At the DFT (r2SCAN) level, Hf$_{2}$Ni$_{2}$Pt in P4/mbm, tetragonal shows a volume of 15.4 Å³/atom.
According to PET-OMat-S (machine-learned potential), BaTiH$_{4}$ in R$\bar{3}$m, rhombohedral has a volume of 12.1 Å³/atom.
At the hybrid DFT (HSE06) level, ZrGaAl2 in I4/mmm (at 10 GPa) shows a volume of 16.2 Å³/atom.
At the MACE-MPA-0 (machine-learned potential) level, BaSr2Mg in P4mm shows a volume of 47.8 Å³/atom.
According to DFT (PBEsol), Mn9FeZnAl4B10 in Amm2 has a volume of 8.9 Å³/atom.
According to DFT (PBEsol), AlAg$_{2}$ in I4/mmm, tetragonal has a volume of 16.0 Å³/atom.
At the r2SCAN+U level, a randomly substituted solid solution of Sr$_{2}$V$_{0.5}$Mn$_{0.5}$O$_{4}$ in I4/mmm, tetragonal shows a volume of 13.2 Å³/atom.
According to DFT (r2SCAN), Ba$_{6}$In$_{2}$N in Fm$\bar{3}$m, cubic has a volume of 40.3 Å³/atom.
According to PET-MAD-S 1.6 (machine-learned potential), ordered AlP$_{0.2}$Sb$_{0.8}$ in I$\bar{4}$, tetragonal (external pressure of 3 GPa) has a volume of 26.1 Å³/atom.
At the DFT (r2SCAN) level, Mg2InAl in R-3m shows a volume of 21.4 Å³/atom.
At the hybrid DFT (HSE06) level, InV$_{2}$O$_{6}$ in Cm, monoclinic shows a volume of 13.9 Å³/atom.
According to hybrid DFT (HSE06), ordered In$_{0.2}$Ga$_{0.8}$Sb in R3m, rhombohedral has a volume of 30.1 Å³/atom.
At the hybrid DFT (HSE06) level, NaZrAsO5 in C2/c shows a volume of 13.8 Å³/atom.
According to DFT (r2SCAN), Cs2Th(BO3)2 in R-3m has a volume of 17.4 Å³/atom.
According to DFT (PBEsol), cubic CaSiO3 perovskite in Pm-3m has a volume of 9.1 Å³/atom. As measured, CaSiO3 (P-1) has a volume of 13.36 Å³/atom (diffraction).
At the r2SCAN+U level, Li$_{6}$MnO$_{4}$ in P$\bar{4}$2m, tetragonal shows a volume of 9.2 Å³/atom.